Simulation summary

DFT-r2SCAN gives NiP2 (space group Pnnm) (remark: without LO-TO splitting) a highest-frequency Γ mode without LO–TO splitting of 476 cm⁻¹.
DFT-r2SCAN predicts that La2O3 (space group Pnma) (remark: without LO-TO splitting) has a highest-frequency Γ mode without LO–TO splitting of 534 cm⁻¹. In experiments on La2O3 (P-3m1), the highest zone-centre phonon is 408 cm⁻¹ (single crystal, Raman spectroscopy).
DFT-PBEsol gives MgHg4STe4 (space group I-4m2) (remark: without LO-TO splitting) a highest-frequency Γ mode without LO–TO splitting of 268 cm⁻¹.
rigid-ion Morse (force field) predicts that reidite (ZrSiO4) (space group I41/a) (+0.8% biaxial strain in the (001) plane) (remark: without LO-TO splitting) has a highest-frequency Γ mode without LO–TO splitting of 902 cm⁻¹. As measured, unstrained ZrSiO4 (I41/a) has a highest zone-centre phonon of 887 cm⁻¹ (298 K, Raman).
DFT-PBEsol gives LaAlGe (space group I4<sub>1</sub>md, #109) (remark: without LO-TO splitting) a highest-frequency Γ mode without LO–TO splitting of 359 cm⁻¹. In experiments on it, the highest zone-centre phonon is 353 cm⁻¹ (body-centred tetragonal, single crystal, 300 K, polarised Raman).
DFT-r2SCAN predicts that Cd<sub>2</sub>MgSe<sub>2</sub>Te (space group P3m1, #156) (remark: without LO-TO splitting) has a highest-frequency Γ mode without LO–TO splitting of 302 cm⁻¹.
PET-OMat-S (machine-learned potential) predicts that IrCo4 (space group R-3m) (remark: without LO-TO splitting) has a highest-frequency Γ mode without LO–TO splitting of 262 cm⁻¹.
r2SCAN+rVV10 gives CuAuAl2Te4 (space group I-4) (remark: without LO-TO splitting) a highest-frequency Γ mode without LO–TO splitting of 325 cm⁻¹.